DFT results

Within DFT-r2SCAN, Li_Ga-Li_Ga in β-gallia in C2/m (remark: the host may rearrange around Li_Ga–Li_Ga(+1)) is found to have a pairing energy (energy released on pairing) for (Li_Ga–Li_Ga)⁺ formed from Li_Ga⁰ + Li_Ga⁺ of 1.22 eV.

Within r2SCAN+rVV10, GaInSe₄Zn(100) surface in I-4 (2 Se termination above ZnInGa) is found to have an outward displacement of the outermost Se atoms relative to the slab centre of 0.10 Å.

Within DFT-r2SCAN, the amorphous Al₂O₃–RuSc interface (remark: a learned potential made the glass; this method failed a lab check: effective work function on HfO₂) is found to have an effective metal work function of 3.61 eV.

Within DFT-HSE06, BiAlF6 in R-3 (at 8 GPa) is found to have a calculated band-gap energy of 6.96 eV.

BaScMgPt2 in I-4m2 was studied in DFT-r2SCAN, where its electric field gradient (EFG) Vzz at barium nuclei equals 7.20 ×10²¹ V/m², its asymmetry parameter of the electric field gradient at Ba equals 0.00, its magnitude of the Ba quadrupole coupling constant equals 41.1 MHz, its highest pure quadrupole resonance frequency of barium equals 20.6 MHz, its electric field gradient (EFG) Vzz at scandium nuclei equals 2.45 ×10²¹ V/m² and its asymmetry parameter of the electric field gradient at Sc equals 0.00.

Within HSE06+SOC, holes in Hg2P2O7·2H2O in P-1 (remark: The holes are so heavy that they may hop rather than move in bands, which the calculation assumes) is found to have a maximum PF/τ at room temperature of 6.9 ×10¹⁰ W/(m K² s), a maximum PF/τ at 600 K of 6.7 ×10¹⁰ W/(m K² s) and a maximum PF/τ at 900 K of 6.5 ×10¹⁰ W/(m K² s).

dipalladium silicide in Pnma was studied in DFT-r2SCAN, where its Pd-4d N(EF) per eV per Pd atom equals 0.11 and its Si-3p N(EF) per eV per Si atom equals 0.25.

BiInSe₃ in R3m was studied in G0W0@r2SCAN (with r2SCAN's spin-orbit coupling added), where its calculated minimum direct band gap (G0W0+SOC) equals 0.81 eV and its smallest vertical gap minus band gap by single-shot GW including spin-orbit effects equals 0.06 eV.

Ca₆ClI₂N₃ in P-3m1 was studied in DFT-r2SCAN, where its energy above the hull (EAH) equals 9 meV atom⁻¹, its E_coh per atom equals 4.08 eV atom⁻¹, its density equals 3.68 g cm⁻³ and its formation enthalpy with spin-orbit coupling equals -1.515 eV atom⁻¹.

Within DFT-PBEsol, B₃N₂P in Imm2 (ε_biax = +3.6% in the (100) plane, all other strains zero) is found to have a softest optical mode frequency at q = 0 (negative if unstable) of 362.8 cm⁻¹.

Within r2SCAN+U and HSE06, BaNi₄O₁₆SrV₄ in I-4c2 is found to have a frequency of the strongest IR mode of 767 cm⁻¹, an IR intensity of the most intense mode of 6816 km/mol, a total integrated IR intensity of 19613 km/mol and a highest polar longitudinal optical phonon frequency of 915 cm⁻¹.

Cs2CeF6 in P-3m1 was studied in DFT-r2SCAN, where its average Bader volume of Cs equals 34.6 Å³, its average Bader volume of Ce equals 15.7 Å³ and its average Bader volume of F equals 17.0 Å³.

Within DFT-r2SCAN, Ca₃Cd₂Ge₄ in C2/m is found to have a ΔHf of -0.51 eV atom⁻¹.

CsPbCuF6 in Imma was studied in DFT-r2SCAN, where its m*h,b equals 0.88 m_e, its hole effective mass along the c axis equals 5.5 m_e and its mh* along a equals 6.5 m_e.

Experimentally, LiF (Fm-3m) has a volume of 8.17 Å³/atom (diffraction). Within DFT-r2SCAN, wurtzite lithium fluoride is found to have a mean atomic volume of 9.8 Å^3/atom.

Within DFT-HSE06, Ge₄Mg₃Pb₂S₁₆Sr₂Tl₂ in I-42d is found to have a mean atomic volume of 24.8 Å^3/atom.

Within DFT-r2SCAN, Ce₄N₅U in I4/mmm is found to have a calculated band gap with SOC of 0.00 eV.

cubic Laves phase Fe₂Sc was studied in DFT-r2SCAN, where its bulk elastic modulus equals 113 GPa.

Cd₃Cl₁₂MgRb₄ in Im-3m was studied in r2SCAN+rVV10 shifted to the HSE06 gap, where its direct absorption edge (α = 10 μm⁻¹) equals 5.87 eV, its direct optical absorption coefficient α at λ = 589 nm equals 0.00 per μm and its ideal PCE at 0.5 μm absorber thickness (direct transitions only) equals 0.0 %.

AsCuGeTe in P2/m was studied in r2SCAN+rVV10, where its density equals 5.90 g cm⁻³, its signed distance to the hull of all other phases (positive above) equals 85 meV atom⁻¹, its E_coh per atom equals 3.44 eV atom⁻¹ and its DOS at EF equals 0.32 per eV per atom.

CrP4O12 in P21 was studied in r2SCAN+U shifted to the HSE06 gap, where its calculated blueshift of the absorption onset from the bandgap equals 0.01 eV, its direct absorption edge (α = 10 μm⁻¹) equals 1.73 eV and its ideal PCE at 0.5 μm absorber thickness (direct transitions only) equals 24.2 %.

Within DFT-r2SCAN, AlAs₄GaInV in Pm is found to have a softest optical mode frequency at q = 0 (negative if unstable) of 45.77 cm⁻¹.

Ca₂N₅Ta₂Ti in R3m was studied in DFT-r2SCAN, where its lowest plasma energy ħω_p over all polarisations equals 1.41 eV, its plasma frequency anisotropy ωp,mid/ωp,max along the principal axes equals 1, its planar-surface αs equals 46 %, its light transmittance τv of a layer of thickness 200 nm under daylight illumination equals 1 %, its quasi-static Q_LSPR (−ε1/ε2) at 555 nm equals 0.42 and its optical reflectance for 555 nm light equals 41 %.

Within DFT-HSE06, the P_Al defect in ordered Ga₀.₂₅Al₀.₇₅P in P-43m is found to have an emission bandwidth at room temperature for hole capture by a center of charge +1 of 0.31 eV.

Within SCAN+rVV10, a two-dimensional (2D) nanosheet of hafnium(IV) selenide in R-3m (4 ML) is found to have a cleavage energy Ecl of 0.25 J m⁻².

Ca₁₀F₂O₂₄P₃V₃ in P-6 was studied in DFT-r2SCAN, where its fluorine 2p occupation number per atom equals 5.8 and its band center ε_2p − E_VBM of occupied F states equals -2.61 eV.

Within a thermal average over PBEsol's bands (fitted to HSE06's), BiCaO₆Sb in P312 (carriers: electrons) is found to have an electron conductivity mass m*c from the HSE06 band structure of 0.464 m_e.

Electrons in 1T-HfTe2 in P-3m1 was studied in HSE06+SOC, where its S at carrier concentration 1e+18 cm⁻³ and T = 900 K equals -41 μV K⁻¹, its S at carrier concentration 1e+19 cm⁻³ and T = 900 K equals -42 μV K⁻¹, its S at carrier concentration 1e+20 cm⁻³ and T = 900 K equals -51 μV K⁻¹ and its S at carrier concentration 1e+21 cm⁻³ and T = 900 K equals -78 μV K⁻¹.

Within DFT-r2SCAN, Na2MnGeS4 in I-4 is found to have an energy above the hull (EAH) of 14 meV atom⁻¹, an E_coh per atom of 3.65 eV atom⁻¹ and a density of 2.66 g cm⁻³.

Within r2SCAN+rVV10 with HSE06 band edges, P63/mmc SrCuAs(11-20) on Pnma ThSe2(001) is found to have a valence band offset ΔEv (positive if lower in ThSe₂) of 1.09 eV and a conduction band offset ΔEc (positive if lower in ThSe₂) of 0.56 eV.

SrGe(BO3)2 in R-3 was studied in DFT-r2SCAN, where its average self-force constant of Sr equals 113 N/m, its average self-force constant of Ge equals 438 N/m, its average self-force constant of B equals 624 N/m and its average self-force constant of O equals 355 N/m.

Within DFT-r2SCAN, ZrTi2Pd4As4 in Pm is found to have a density of electronic states at εF of 0.17 per eV per atom.